K3B5O10H2 [Fdd2, No. 43]
functional: r2SCAN meta-GGA
DOS effective mass md* of the conduction band: 0.59 m_e
300 K effective density of conduction-band states NC: 1.1e+19 cm^-3
energy separation to the next conduction band: 0.98 eV
effective mass of holes: 11 m_e
hole DOS effective mass: 22 m_e
effective DOS Nv (T = 300 K): 2.6e+21 cm^-3

Al3MgLa [I4mm, No. 107], spin-orbit: if heavy
functional: r2SCAN meta-GGA
Allen-Dynes logarithmic average frequency ωln (r2SCAN, any SOC correction included): 11.7 meV
λep⟨(ħω)²⟩ in r²SCAN, including any correction for spin–orbit coupling: 115 meV²

Ni2CoTi3P6O24 [P1, No. 1]
functional: r2SCAN+U
mean Ni Bader volume: 10.3 Å³
mean Co Bader volume: 8.8 Å³
mean Ti Bader volume: 6.8 Å³
mean P Bader volume: 2.8 Å³
mean O Bader volume: 15.0 Å³

Mg2SrS3 [P-3m1, No. 164], Li replacing Sr
functional: DD-RSH-CAM
transition level ε(+/-) measured from the VBM: 1.09 eV
transition level ε(+/-) measured down from the CBM: 3.10 eV

In3Au2PdY3 [P-62m, No. 189]
functional: r2SCAN meta-GGA
DOS(EF) (with SOC): 0.45 per eV per atom

IrBi3O7 [P-1, No. 2]
functional: r2SCAN meta-GGA
magnetic moment per atom: 0.00 Bohr magnetons per atom

Ir2MoSi2 [P-3m1, No. 164]
functional: DFT (PBEsol)
minimum optical phonon frequency ω_min at the Γ point (imaginary modes negative): 89.01 1/cm
ρph(300 K) in the ab plane: 26.41 uOhm cm
c-axis electron-phonon resistivity at room temperature: 34.52 uOhm cm
electron-phonon coupling constant λ: 0.780
mean free path of electrons at room temperature: 3.312 nm

melt-quenched amorphous Ge0.31Sb0.37Te0.27Se0.05
functional: r2SCAN with HSE06's shift
remark: a learned potential made the glass
index of refraction (n) for 1550 nm light: 5.133

SrMgGa4 [P6/mmm]
functional: PET-MAD-S 1.6 (machine-learned potential)
minimum optical phonon frequency ω_min at the Γ point (imaginary modes negative): 65.35 1/cm

Fe2MnF6 [P4_2/mnm, No. 136]
functional: r2SCAN+U
upper limit of the phonon spectrum: 518 1/cm
highest zone-center longitudinal optical phonon frequency: 518 1/cm
mean phonon frequency: 251 1/cm
ΘD from the first moment of the phonon DOS: 482 K
largest frequency gap in the phonon band structure: 0 1/cm
ZPE: 46.7 meV per atom

Ga2TeS2 [Cc], Te vacancy
functional: DD-RSH-CAM
transition level ε(2+/0) measured from the VBM: 1.12 eV
transition level ε(2+/0) measured down from the CBM: 1.78 eV
transition level ε(0/2-) measured from the VBM: 1.96 eV
transition level ε(0/2-) measured down from the CBM: 0.94 eV

Sn2Zn3Co2Mg [P3m1, No. 156]
functional: AM05
theoretical E_gap: 0.00 eV

1T-GeS2 [P-3m1]
functional: r2SCAN+rVV10
formation energy: -0.29 eV/atom
experiment: GeS2 (P21/c): formation enthalpy = -125 kJ/mol (at 298 K, by fluorine bomb calorimetry)

K2TlAs [Pbcm]
functional: r2SCAN+rVV10
density of states at the Fermi energy: 0.15 per eV per atom

α-Fe2O3 [R-3c, No. 167]
functional: HSE06+D3
theoretical E_gap: 3.42 eV
experiment: band gap = 2.0 eV (hematite (corundum type), literature experiment)

Ca2Sb [P4/nmm, No. 129]
functional: r2SCAN+rVV10
formation energy: -1.01 eV/atom

DyGa3 [Pm-3m]
functional: r2SCAN meta-GGA
interband ε2 at 3 eV: 14
interband ε2 at 5 eV: 5.8

defect chalcopyrite In2CdTe4, at 2 GPa
functional: PET-MAD-S 1.6 (machine-learned potential)
cell volume per atom: 33.8 Å³/atom
experiment: In2CdTe4 (I-4) at ambient pressure: volume = 34.10 Å³/atom (diffraction)

ordered Sr1.5Ca1.5Ga2 [Amm2, No. 38]
functional: r2SCAN meta-GGA
C11: 42.3 GPa
C12: 15.8 GPa
C13: 29.6 GPa
C22: 57.8 GPa
C23: 20.3 GPa
C33: 38.4 GPa

AlGaScN3 [P3m1, No. 156]
functional: DFT (PBEsol)
cell parameter a: 3.023 Å
c lattice constant: 7.320 Å
D_calc: 5.266 g/cm3
average nearest-neighbor distance: 2.106 Å
d_min(Sc–first shell): 2.182 Å
maximum distance from Sc to its first-shell neighbors: 2.187 Å

TiSc2O5 [Cmc2_1, No. 36]
functional: r2SCAN meta-GGA
EFG Vzz (Ti): 1.98 ×10²¹ V/m²
ηQ(Ti): 0.77
absolute value of eQV_zz/h at the titanium nucleus: 11.8 MHz
max. NQR freq. (Ti): 2.37 MHz

GaIrCeH [P4/nmm, No. 129]
functional: r2SCAN meta-GGA
DOS(EF) (with SOC): 0.66 per eV per atom

SnO2(110) [P4_2/mnm]/In2Si2O7(010) [C2/m] interface
functional: r2SCAN+rVV10 with HSE06 band edges
VBM of SnO2 relative to In2Si2O7: -2.16 eV
CBM of SnO2 relative to In2Si2O7: -4.08 eV

C18H16N2 [P-1]
functional: r2SCAN+rVV10
theoretical min. direct gap: 2.39 eV